Simulation summary

Q: What does r²SCAN+rVV10 give for AlBN2 in No. 8 (-0.5% biaxial strain in the (100) plane)?
A: The V/N is 9 Å³/atom.

Q: What does r2SCAN give for Mg3TiAu12 in No. 123?
A: The V/N is 17 Å³/atom.

Task: estimate the r2SCAN result for ordered Hf0.25Zr0.75Al2 in No. 156.
Answer: V/N 17 Å³/atom

Task: estimate the r²SCAN+rVV10 result for EuCd2I6 in No. 166.
Answer: V/N 38 Å³/atom

Task: estimate the r2SCAN result for Cu2CdSiSeSTe2 in No. 1.
Answer: V/N 24 Å³/atom

Q: What does r2SCAN give for Y10Ge3Te3 in P-62m?
A: The V/N is 26 Å³/atom.

Task: estimate the rev-vdW-DF2 result for Mg2Ir in No. 139.
Answer: V/N 17 Å³/atom

Q: What does r2SCAN give for CrAu6Ga in No. 69?
A: The V/N is 17 Å³/atom.

Q: What does EAM (force field) give for CoAl2 in No. 139 (remark: doubtful: it relaxed to a cell whose proportions differ from the given one's by over 8%)?
A: The V/N is 15 Å³/atom.

Task: estimate the r2SCAN result for 6H-perovskite Ba3CeRu2O9.
Answer: V/N 15 Å³/atom
Measurements on it find a volume of 14.67 Å³/atom (diffraction).

Q: What does r2SCAN give for ZnRuO4 in No. 65?
A: The V/N is 11 Å³/atom.

Task: estimate the r2SCAN result for Y3AgAu2Zn2In in No. 38.
Answer: V/N 21 Å³/atom

Task: estimate the r2SCAN result for Pb3SnS3Se in R3m.
Answer: V/N 27 Å³/atom

Task: estimate the PBEsol result for cadmium germanium nitride (CdGeN2) in No. 166.
Answer: V/N 16 Å³/atom

Task: estimate the r2SCAN result for TiCo3Al2 in No. 65.
Answer: V/N 12 Å³/atom

Q: What does HSE06+D3(BJ) give for 6R-tantalum diselenide in No. 160?
A: The V/N is 20 Å³/atom.
As measured, TaSe2 (P63/mmc) has a volume of 21.67 Å³/atom (diffraction).